Calculated properties

[DFT-PBEsol] Heusler LiIrGa2: lowest optical phonon at the zone centre (negative if imaginary) = 149.2 cm⁻¹, mean linear thermal expansion coefficient at 300 K = 12.86 10⁻⁶/K, mean Grüneisen parameter at 300 K = 1.917, heat capacity at constant pressure at 300 K = 94.08 J/(mol K), entropy at 298.15 K = 132.12 J/(mol K)
[PET-OMAD-S (machine-learned potential)] cassiterite (SnO2): entropy at 298.15 K = 56.97 J/(mol K); vs experiment: standard entropy = 49 J/(mol K) (tetragonal, 298.15 K)
[DFT-PBEsol] Rh: mean linear thermal expansion coefficient at 300 K = 7.700 10⁻⁶/K, mean Grüneisen parameter at 300 K = 2.289, heat capacity at constant pressure at 300 K = 24.70 J/(mol K), entropy at 298.15 K = 30.87 J/(mol K); vs experiment: linear thermal expansion coefficient = 8.2 10⁻⁶/K (298 K, CRC Handbook value), Grüneisen parameter = 2.26 (at normal volume (V/V0 = 1)), heat capacity = 5.98 cal/(mol K) (fcc, 298 K), standard entropy = 7.53 cal/(mol K) (fcc)
[PET-OMAD-S (machine-learned potential)] YLu3Ni4Sb4 [#215]: mean linear thermal expansion coefficient at 300 K = 11.97 10⁻⁶/K, mean Grüneisen parameter at 300 K = 1.859, heat capacity at constant pressure at 300 K = 292.8 J/(mol K), entropy at 298.15 K = 439.0 J/(mol K)
[a learned potential, quasi-harmonic to first order, at constant pressure, on a structure that the potential relaxed and DFT didn't] Er2NiGe6 [#38]: heat capacity at constant pressure at 300 K by a learned potential = 217.8 J/(mol K)
[PBEsol, harmonic] Hf6Rh16Si7 [#225]: ratio of the lowest phonon gap's upper edge to its lower (1 if there is no gap) by PBEsol = 1.18, zero-point energy by PBEsol = 34.8 meV per atom, vibrational entropy at 298 K by PBEsol = 914 J/(mol K), harmonic heat capacity at 298 K by PBEsol = 667 J/(mol K)
[DFT-PBEsol] chalcopyrite CuGaSe2: mean linear thermal expansion coefficient at 300 K = 7.745 10⁻⁶/K, mean Grüneisen parameter at 300 K = 0.901, heat capacity at constant pressure at 300 K = 95.00 J/(mol K), entropy at 298.15 K = 144.84 J/(mol K); vs experiment: linear thermal expansion coefficient = 13.1 10⁻⁶/K (in the basal plane, 295 K)
[PET-MAD, by thermodynamic integration] LuRhGe [#62]: melting point by a universal potential = 1892 K, heat of fusion by a universal potential = 94.5 kJ/mol, change of volume on melting by a universal potential = 7.8 %
[DFT-PBEsol] YLuV2O8 [#119]: mean electronic relative permittivity = 4.409, mean linear thermal expansion coefficient at 300 K = 3.889 10⁻⁶/K, mean Grüneisen parameter at 300 K = 0.687, heat capacity at constant pressure at 300 K = 224.0 J/(mol K), entropy at 298.15 K = 238.1 J/(mol K), long-wavelength refractive index (mean over directions) = 2.100
[r2SCAN+rVV10, harmonic, at constant volume] OsTe2 [Pa-3], element: Te: harmonic heat capacity at 298 K by r2SCAN = 71.1 J/(mol K)
[PET-MAD, harmonic (on a structure that the potential relaxed and DFT didn't)] Li3W2N4 [R-3m]: ratio of the lowest phonon gap's upper edge to its lower (1 if there is no gap) by a learned potential = 1, zero-point energy by a learned potential = 81.3 meV per atom, vibrational entropy at 298 K by a learned potential = 125.1 J/(mol K), harmonic heat capacity at 298 K by a learned potential = 153.9 J/(mol K)
[DFT-PBE] rock-salt ScN [Fm-3m]: mean linear thermal expansion coefficient at 300 K = 8.428 10⁻⁶/K, mean Grüneisen parameter at 300 K = 1.826, heat capacity at constant pressure at 300 K = 38.74 J/(mol K), entropy at 298.15 K = 31.16 J/(mol K); vs experiment: linear thermal expansion coefficient = 8.1 10⁻⁶/K (Debye-Scherrer X-ray diffraction), heat capacity = 37 J/(mol K), standard entropy = 29.7 J/(mol K) (cubic, 298 K)
[self-consistent phonons (a learned potential corrected by r2SCAN+rVV10, on DFT's structure as the potential relaxed it when warm)] Cs3CuTeS9 [#64]: temperature from which it is stable by SCPH in a potential corrected to r2SCAN = 0.0 K, static frequency of the softest mode that doubles the cell at 300 K by SCPH in a potential corrected to r2SCAN = 18 cm⁻¹, static frequency of the lowest optical mode at Γ at 300 K by SCPH in a potential corrected to r2SCAN = 22 cm⁻¹, lowest static frequency in the superlattice at 300 K by SCPH in a potential corrected to r2SCAN = 18 cm⁻¹, vibrational entropy at 300 K by SCPH in a potential corrected to r2SCAN = 540 J/(mol K), vibrational free energy at 300 K by SCPH in a potential corrected to r2SCAN = -35.4 meV per atom
[PET-MAD, anharmonic (SCPH), at 300 K, on a structure that the potential relaxed and DFT didn't] CsAl2OF5 [#119], temperature: 300: volume at 300 K by SCPH in a learned potential = 13.31 Å³ per atom, vibrational entropy at 300 K by SCPH in a learned potential = 185.4 J/(mol K)
[PET-OMAD-S (machine-learned potential)] TaO [Pm-3m]: lowest optical phonon at the zone centre (negative if imaginary) = 113.8 cm⁻¹, mean linear thermal expansion coefficient at 300 K = 5.411 10⁻⁶/K, mean Grüneisen parameter at 300 K = 1.602, heat capacity at constant pressure at 300 K = 40.52 J/(mol K), entropy at 298.15 K = 46.16 J/(mol K)
[DFT-PBEsol] Y3Mg2Tl [#164]: mean linear thermal expansion coefficient at 300 K = 13.66 10⁻⁶/K, mean Grüneisen parameter at 300 K = 1.360, heat capacity at constant pressure at 300 K = 149.82 J/(mol K), entropy at 298.15 K = 244.32 J/(mol K)
[r2SCAN, harmonic] CdTe, element: Te: ratio of the lowest phonon gap's upper edge to its lower (1 if there is no gap) by r2SCAN = 1, zero-point energy by r2SCAN = 18.4 meV per atom, vibrational entropy at 298 K by r2SCAN = 95.4 J/(mol K), harmonic heat capacity at 298 K by r2SCAN = 48.8 J/(mol K), mean frequency of Te's vibrations by r2SCAN = 106 cm⁻¹, root-mean-square displacement of Te along one axis at 298 K by r2SCAN = 0.131 Å; vs experiment: standard entropy = 100.4 J/(mol K) (298 K), heat capacity = 49.2 J/(mol K) (cubic, 300 K)
[DFT-PBEsol] rock salt YN [#225]: mean linear thermal expansion coefficient at 300 K = 8.221 10⁻⁶/K, mean Grüneisen parameter at 300 K = 1.753, heat capacity at constant pressure at 300 K = 42.06 J/(mol K), entropy at 298.15 K = 41.88 J/(mol K); vs experiment: heat capacity = 39.3 J/(mol K) (298 K), standard entropy = 37.67 J/(mol K) (298 K)
[PBEsol, quasi-harmonic to first order, at constant pressure, with the electrons' part, if any] Ga3Si5P2 [Pmma]: heat capacity at constant pressure at 300 K by PBEsol = 214 J/(mol K)
[PET-OMAD-S (machine-learned potential)] Na2O [Fm-3m]: lowest optical phonon at the zone centre (negative if imaginary) = 237.8 cm⁻¹, mean linear thermal expansion coefficient at 300 K = 26.32 10⁻⁶/K, mean Grüneisen parameter at 300 K = 1.430, heat capacity at constant pressure at 300 K = 69.45 J/(mol K), entropy at 298.15 K = 77.10 J/(mol K); vs experiment: heat capacity = 68.2 J/(mol K) (C1 type, 298 K), standard entropy = 75.1 J/(mol K) (298 K)
[PET-OMAD-S (machine-learned potential)] lonsdaleite-type Sn: lowest optical phonon at the zone centre (negative if imaginary) = 26.80 cm⁻¹, mean linear thermal expansion coefficient at 300 K = 4.043 10⁻⁶/K, thermal expansion coefficient across the c axis at 300 K = 7.669 10⁻⁶/K, thermal expansion coefficient along the c axis at 300 K = -3.209 10⁻⁶/K, mean Grüneisen parameter at 300 K = 0.427, heat capacity at constant pressure at 300 K = 24.22 J/(mol K); vs experiment: Sn (I41/amd): linear thermal expansion coefficient = 30 10⁻⁶/K (along c, 293 K), Grüneisen parameter = 2.25 (298 K, from compiled expansion); Sn (tetragonal, I41/amd): linear thermal expansion coefficient = 23.4 10⁻⁶/K (293 K); Sn (white, I41/amd): linear thermal expansion coefficient = 16.5 10⁻⁶/K (in the basal plane, 293 K), heat capacity = 26.9 J/(mol K) (293 K)
[PET-OMAD-S (machine-learned potential)] 6H-SiC [P63mc]: entropy at 298.15 K = 17.512 J/(mol K); vs experiment: standard entropy = 16.5 J/(mol K) (6-layer polytype, 298.15 K, evaluated compilation)
[PET-MAD, by thermodynamic integration] YPtSi2 [Immm]: melting point by a universal potential = 1763 K, heat of fusion by a universal potential = 134.0 kJ/mol, change of volume on melting by a universal potential = 8.6 %
[DFT-PBEsol] TiNiGe half-Heusler: lowest optical phonon at the zone centre (negative if imaginary) = 245.9 cm⁻¹, mean electronic relative permittivity = 21.69, mean linear thermal expansion coefficient at 300 K = 7.988 10⁻⁶/K, mean Grüneisen parameter at 300 K = 1.498, heat capacity at constant pressure at 300 K = 68.31 J/(mol K), entropy at 298.15 K = 76.38 J/(mol K)